Computed values

When a native O interstitial in indium titanate (In$_{2}$TiO$_{5}$) in Pnma is calculated with r2SCAN with HSE06 band edges, the transition level above valence band (+2/+1) is 0.63 eV, the transition level below conduction band (+2/+1) is 3.06 eV, the transition level above valence band (+1/0) is 1.46 eV, the transition level below conduction band (+1/0) is 2.23 eV, the transition level above valence band (0/-2) is 2.33 eV and the transition level below conduction band (0/-2) is 1.36 eV.

When Y$_{3}$Ir$_{8}$In in R3m is calculated with r2SCAN, the reflectance (450 nm) is 62 %, the reflectance (550 nm) is 67 %, the reflectance (633 nm) is 70 % and the reflectance (650 nm) is 70 %.

We ran r2SCAN+rVV10 on C11H11CdNO5 in P-1 and found that its energy of formation is -0.43 eV per atom.

When Sr$_{3}$Be$_{2}$O$_{5}$ in P2$_{1}$/c is calculated with r2SCAN, the bulk over shear modulus is 1.50, the longitudinal sound speed is 5.67 km/s, the transverse sound speed is 3.37 km/s, the mean sound speed is 3.73 km/s, the Debye temperature is 462 K and the minimum lattice thermal conductivity is 1.2 W/(m K).

When the 121Sb Mössbauer spectrum of Ti4C2BiSb in P-6m2 is calculated with r2SCAN, the isomer shift against InSb (Sb) is -0.07 mm/s, the quadrupole coupling (Sb) is 11.37 mm/s, the field gradient Vzz (Sb) is -25.9 ×10²¹ V/m² and the field gradient's asymmetry (Sb) is 0.00.

We ran PBEsol on La$_{2}$CrCu$_{3}$P$_{4}$ in P$\bar{4}$m2 (constrained to the La$_{2}$CrIr$_{3}$P$_{4}$ lattice) (remark: doubtful) and found that its density of states within about 0.2 eV of the Fermi level is 0.457 states/eV per atom.

We ran r2SCAN on NiBeSi in Pnma and found that its shear modulus is 92 GPa and its Young's modulus is 235 GPa.

When InGaSe2 in R3m is calculated with PBEsol (remark: doubtful: differences from other cells or methods may come from unequal k-meshes, smearings or other settings), the mean linear thermal expansion coefficient at 300 K is 22.17 10⁻⁶/K and the mean Grüneisen parameter at 300 K is 1.937.

When HfIr2Al3 in Pmc21 is calculated with r2SCAN, the interband ε2 (0.5 eV) is 31, the interband ε2 (0.75 eV) is 25, the interband ε2 (1 eV) is 26, the interband ε2 (1.25 eV) is 22, the interband ε2 (1.5 eV) is 14 and the interband ε2 (2 eV) is 15.

When Li(O2)4 in R-3m is calculated with r2SCAN+rVV10, the energy above hull is 43 meV/atom, the cohesive energy is 3.07 eV/atom and the density is 2.15 g/cm³.

We ran r2SCAN+U on Sr3CaMn2O8 in P4mm and found that its nearest neighbours (Mn–O) is 1.88 Å, its nearest neighbours (Ca–O) is 2.39 Å and its nearest neighbours (Sr–O) is 2.39 Å.

When hexagonal yttrium sulfofluoride is calculated with HSE06, the computed least direct gap is 4.36 eV.

We ran r2SCAN+rVV10 with HSE06 band edges on Bi-site Sn in CaAgBi in P6$_{3}$mc (remark: Its formation energy is below zero at every Fermi level, so either the crystal takes up this defect in bulk, or a competing phase that would limit it isn't listed) and found that its transition level above valence band (0/-1) is 0.00 eV and its transition level below conduction band (0/-1) is 0.12 eV.

We ran r2SCAN on a small hole polaron in pucherite (bismuth vanadium tetraoxide) and found that its trapping energy is 0.15 eV, its level above valence band is 1.41 eV and its distortion energy is 1.26 eV.

When Ti$_{2}$VO$_{6}$ in Pnnm is calculated with r2SCAN+U and HSE06, the electronic permittivity is 5.67, the ionic permittivity is 155, the refractive index is 2.38, the birefringence is 0.268, the reflectance below the gap is 0.167 and the electronic polarisability is 14.2 Å³ per formula unit.

When Na$_{2}$LiBi$_{3}$ZrS$_{8}$ in C2/m is calculated with HSE06, the mean distance from the Li site to its 6 nearest neighbours is 2.838 Å.

When Se on Cl's site in Hg2PBrCl in C2/m is calculated with HSE06, the transition level above valence band (+3/+1) is 0.39 eV, the transition level below conduction band (+3/+1) is 1.74 eV, the transition level above valence band (+1/-1) is 0.93 eV and the transition level below conduction band (+1/-1) is 1.20 eV.

We ran r2SCAN on Y$_{12}$Cu$_{6}$Ga in Im$\bar{3}$ and found that its interband ε2 (0.5 eV) is 71, its interband ε2 (0.75 eV) is 54, its interband ε2 (1 eV) is 38, its interband ε2 (1.25 eV) is 34, its interband ε2 (1.5 eV) is 22 and its interband ε2 (2 eV) is 16.

When ReFe$_{4}$ in Fmmm is calculated with r2SCAN, the shear modulus is 84 GPa and the Young's modulus is 222 GPa.

We ran r2SCAN on Y$_{3}$Au$_{7}$Sn$_{3}$ in P6$_{3}$/m (remark: metallic, and in good metals electrons carry most of the heat) and found that its bulk over shear modulus is 3.90, its longitudinal sound speed is 3.26 km/s, its transverse sound speed is 1.43 km/s, its mean sound speed is 1.61 km/s, its Debye temperature is 173 K and its minimum lattice thermal conductivity is 0.44 W/(m K).

We ran r2SCAN+U+rVV10 on MnGeCl$_{4}$ in C2/m and found that its energy above hull is 48 meV/atom and its density is 3.09 g/cm³.

When In$_{2}$AlPBi$_{2}$ in I$\bar{4}$m2 is calculated with PET-OMAD-S (machine-learned potential), the shear modulus (Hill average) is 19.59 GPa, the Young's modulus (Hill average) is 51.23 GPa, the elastic constant C11 is 73.77 GPa, the elastic constant C12 is 22.96 GPa, the elastic constant C13 is 36.11 GPa and the elastic constant C33 is 61.60 GPa.

We ran AFQMC on cohesion (with the RPA's size correction) on 2H-SnS2 in P-3m1 and found that its cohesive energy by AFQMC is 3.652 eV per atom and its share of the cohesive energy that comes from correlation is 52 %. As measured, SnS2 (P-3m1) has a cohesive energy of 3.49 eV per atom (heats of formation).

When Cs$_{2}$CdGe$_{3}$Se$_{8}$ in P2$_{1}$2$_{1}$2$_{1}$ is calculated with MS2, the lattice constant a is 7.789 Å, the lattice constant b is 13.288 Å and the lattice constant c is 17.939 Å. When it is measured, a = 7.705, b = 12.682, c = 17.821 Å (293 K, diffraction, on the paper's own axes).